Computed values

C₅H₈FNO₂ (P2₁2₁2₁) | r2SCAN+rVV10 | volume: 7.9 Å³ per atom; vs experimental value: volume 8.17 Å³/atom (100 K, diffraction)
lithium copper phosphide (Li₃CuP₃) (C2/m) | r2SCAN | volume: 14.9 Å³ per atom